r2SCAN+rVV10 run on wurtzite cadmium(II) selenide (remark: without LO-TO splitting) finished: highest zone-center phonon = 188 cm-1
r2SCAN meta-GGA run on B2 Be1 Fe1 Ni2 [Fmm2, orthorhombic] finished: magnetic moment = 0.00 μB/atom
r2SCAN meta-GGA run on Co4 Fe1 Ti1 [F-43m, cubic] (remark: doubtful) finished: formation energy = -0.16 eV/atom
HSE06 hybrid DFT run on In1 Ti1 V1 [I4mm, tetragonal] finished: bulk modulus = 106 GPa
r2SCAN meta-GGA run on Ca2 Cu3 Ga1 [P6_3/mmc, hexagonal] finished: width of hyperbolic range = 0.00 eV, mean interband ε2 from 800 to 2500 nm = 49
r2SCAN meta-GGA run on Li1 Na3 O8 Pb3 [R-3m, rhombohedral] finished: energy above hull = 60 meV/atom, cohesive energy = 3.75 eV/atom, density = 6.80 g/cm³, formation energy with spin-orbit coupling = -1.299 eV/atom
r2SCAN+rVV10 run on Al1 As3 Ba3 [Cmce, orthorhombic] finished: bulk over shear modulus = 2.08, longitudinal sound speed = 3.74 km/s, transverse sound speed = 2.03 km/s, mean sound speed = 2.26 km/s, Debye temperature = 211 K, minimum lattice thermal conductivity = 0.43 W/(m K)
r2SCAN with HSE06 band edges run on zinc-blende GeSi [F-43m], W on Ge's site (remark: further charges may be stable) finished: transition level above valence band (0/-1) = 0.76 eV, transition level below conduction band (0/-1) = 0.34 eV, transition level below conduction band (-1/-2) = 0.05 eV
r2SCAN with spin–orbit coupling run on Mg3 O7 Ti2 [Cmc2_1, orthorhombic], CB electrons finished: Seebeck coefficient at 600 K (doping 1e+18 per cm³) = -793 μV/K, Seebeck coefficient at 600 K (doping 1e+19 per cm³) = -594 μV/K, Seebeck coefficient at 600 K (doping 1e+20 per cm³) = -397 μV/K, Seebeck coefficient at 600 K (doping 1e+21 per cm³) = -209 μV/K
r2SCAN meta-GGA run on Fe1 Mo2 W1 [Cmmm, orthorhombic] finished: magnetic moment = 0.00 μB/atom
rSCAN run on Ca1 Ir2 O6 [P-31m, trigonal], in the unit cell of BaIr2O6 finished: density of states within about 0.2 eV of the Fermi level = 0.523 states/eV per atom, spin polarisation near the Fermi level = -94.76 %, largest spin moment on one atom = 1.091 μB
r2SCAN+U run on Ba3 O9 Pu1 U2 [Cm, monoclinic] finished: energy above hull = 29 meV/atom, density = 8.12 g/cm³
r2SCAN+rVV10 run on C6H4BrNO [P2_1/c, monoclinic] finished: electron density of states mass = 9.5 m_e, effective density of conduction states at 300 K = 7.3e+20 per cm³, distance to the next conduction band = 0.00 eV, hole mass = 18 m_e, hole density of states mass = 19 m_e, effective density of valence states at 300 K = 2.1e+21 per cm³
DFT (PBEsol) run on ZnCdSn2Sb4 [I-4] finished: formation energy = 0.00 eV/atom
HSE06 hybrid DFT run on Br3 Cu1 Fr4 [Cmmm, orthorhombic] finished: calculated smallest direct gap = 2.816 eV, median energy of the optical transitions = 8.194 eV
r2SCAN meta-GGA run on Rb4PbU3O12 [Im-3m] finished: electron density of states mass = 22 m_e, effective density of conduction states at 300 K = 2.6e+21 per cm³, distance to the next conduction band = 0.00 eV, hole mass = 4.4 m_e, hole density of states mass = 6.9 m_e, effective density of valence states at 300 K = 4.5e+20 per cm³
DFT (PBEsol) run on C49 zirconium disilicide, uniaxial [100] strain of +1.5% finished: volume = 16.4 Å³/atom [lab value: unstrained ZrSi2 (Cmcm): volume 16.79 Å³/atom (diffraction)]
r2SCAN meta-GGA run on Au1 O2 Sc1 [P6_3/mmc, hexagonal] finished: depth of the self-trapped electron's level = 0.71 eV, electron self-trapping energy = 0.03 eV, depth of the level of an electron self-trapped on Au = 0.71 eV
r2SCAN meta-GGA run on SrAg3Ge2 [C2/m] finished: colour CIELAB (L*) = 73, colour CIELAB (a*) = 3, colour CIELAB (b*) = 4, colour CIELAB (C*) = 5
HSE06 hybrid DFT run on Cs2 Cu2 F7 K1 [I4/mmm, tetragonal] finished: calculated least direct gap = 3.84 eV
r2SCAN with HSE06 band edges run on Be1 Cd2 O3 [Cmc2_1, orthorhombic], F(O), 8b site (0.14, 0.19, 0.55), under growth conditions most favorable to the defect (remark: further charges may be stable) finished: formation energy with Fermi level at valence band top (charge +1) = -2.02 eV, formation energy with Fermi level at valence band top (charge 0) = 0.09 eV
r2SCAN with HSE06 band edges run on Bi2CuSbO6 [P21/c], Bi on Cu's site, in the growth that favours it most (remark: further charges may be stable) finished: formation energy with Fermi level at valence band top (charge +2) = -1.20 eV, formation energy with Fermi level at valence band top (charge +1) = 0.62 eV, formation energy with Fermi level at valence band top (charge 0) = 2.29 eV
r2SCAN+U and HSE06 run on Fe1 Se4 V2 [Cm, monoclinic] finished: strongest infrared line = 227 cm-1, strongest infrared line's intensity = 586 km/mol, total infrared intensity = 1926 km/mol, highest polar longitudinal frequency = 284 cm-1
r2SCAN+rVV10 with HSE06 band edges run on SiSe2 (silicon(IV) selenide) [P2_1/c, monoclinic], P(Si), 4e (0.36, 0.2, 0.36), under optimal growth conditions for forming this defect finished: formation energy with Fermi level at valence band top (charge +1) = -0.78 eV, formation energy with Fermi level at valence band top (charge 0) = 0.84 eV, formation energy with Fermi level at valence band top (charge -1) = 2.75 eV